Calculated properties

Formula & Symmetry & System & Functional & Calculated direct band gap [eV] & expt. \\
\hline
Si2N2O & - & (110) film, about 14 Å thick, with As for the outermost N & PBEsol+D3 & 1.567 & - \\
CaCd$_2$Sb$_2$ & P$\bar{3}$m1, no. 164 & - & r2SCAN meta-GGA & 0.577 & - \\
WSTe & - & two-dimensional structure, two layers, turned 180°, S over W & HSE06 hybrid DFT & 1.015 & - \\
BaFCl & P4/nmm, no. 129 & on the lattice of SrFCl & PBE0@PBE & 7.146 & - \\
ScGaN2 & P-4m2 & on the lattice of ScAlN2 & HSEsol & 4.265 & - \\
InAlSeTe & P3m1, no. 156 & - & HSE06@PBE & 0.995 & - \\
InAl2P2As & I-4m2 & - & HSE06 hybrid DFT & 2.535 & - \\
GaB$_2$P$_3$ & I$\bar{4}$m2, no. 119 & - & PW91 & 0.596 & - \\
P$_2$Se$_3$ & P2$_1$/c, no. 14 & on the lattice of As2Se3 & HSE06@PBE & 2.056 & - \\
SnBr$_4$ & I4/mmm, no. 139 & - & PBE+D3(BJ) & 0.592 & - \\
c-BN & - & - & r²SCAN+rVV10 & 9.535 & BN (hexagonal (layered), P63/mmc): smallest direct gap = 6.42 eV (film, 300 K, photocurrent excitation spectroscopy) \\
CsO3Cl & R3m & on the lattice of RbO3Cl & DFT-LDA & 4.942 & - \\
minrecordite (CaZnC$_2$O$_6$) & - & - & PBE0@PBE & 8.018 & - \\
CdS & P6$_3$/mmc, no. 194 & - & DFT (PBE) & 0.747 & CdS (P63mc): band gap = 2.4 eV (bulk) \\
Zn$_2$SSe & P3m1, no. 156 & - & HSE03 & 2.522 & - \\
fluorite CdF$_2$ & Fm$\bar{3}$m, no. 225 & - & r2SCAN meta-GGA & 4.233 & smallest direct gap = 8.4 eV \\
zinc-blende InP & F-43m & at 6 GPa & GW (G0W0@LDA) & 1.710 & InP (F-43m) at ambient pressure: band gap = 1.35 eV (300 K) \\
HfNiGe & F$\bar{4}$3m, no. 216 & -2.4% biaxial strain in the (001) plane & GW (G0W0@PBEsol) & 1.784 & - \\
SnGeO$_4$ & Pmmm, no. 47 & - & DFT (PBE) & 0.410 & - \\
CaF2 & Fm-3m & at 20 GPa & GW (G0W0@PBE) & 11.91 & CaF2 (Fm-3m) at ambient pressure: smallest direct gap = 12.1 eV (far-UV reflectance) \\
K$_4$CdSb$_2$ & R$\bar{3}$m, no. 166 & on the lattice of K4CdAs2 & PBE0@PBE & 2.432 & - \\
rock salt LiCl & - & - & HSE06@PBE & 7.765 & band gap = 9.4 eV (NaCl structure) \\
cubic BAs & F$\bar{4}$3m, no. 216 & +3% biaxial strain in the (001) plane, other dimensions held & GLLB-SC & 3.349 & unstrained BAs (zinc blende, F-43m): smallest direct gap = 4.12 eV (300 K, spectroscopic ellipsometry) \\
Sn$_2$S$_3$Se & P3m1, no. 156 & -3.6% biaxial strain in the (0001) plane, other dimensions held & HSE06@PBE & 1.653 & - \\
BAl2As2Sb & I-4m2 & - & PBE0@PBE & 1.692 & - \\
rock salt CaSe & Fm$\bar{3}$m, no. 225 & - & GW (G0W0@PBE) & 4.635 & smallest direct gap = 4.9 eV (NaCl structure, 2 K, at X) \\
K2NaAlAs2 & Ibam & (010) surface, 15.1 Å film & DFT (PBE) & 0.984 & - \\
rock salt SrS & Fm$\bar{3}$m, no. 225 & - & GW (G0W0@LDA) & 4.558 & smallest direct gap = 4.83 eV (NaCl structure, 2 K, at X) \\
HfTi$_3$O$_8$ & Cmmm, no. 65 & -0.75% uniaxial strain along [010] & HSEsol & 3.575 & - \\
CaMg$_2$N$_2$ & P$\bar{3}$m1, no. 164 & -2.4% biaxial strain in the (0001) plane, other dimensions held & DFT (PBEsol) & 2.438 & unstrained CaMg2N2 (P-3m1): band gap = 3.25 eV (powder, optical reflectance) \\
ScAlN$_2$ & R$\bar{3}$m, no. 166 & - & HSE06 hybrid DFT & 3.921 & - \\
K$_2$Pt & Fm$\bar{3}$m, no. 225 & - & GW (G0W0@PBE) & 2.523 & - \\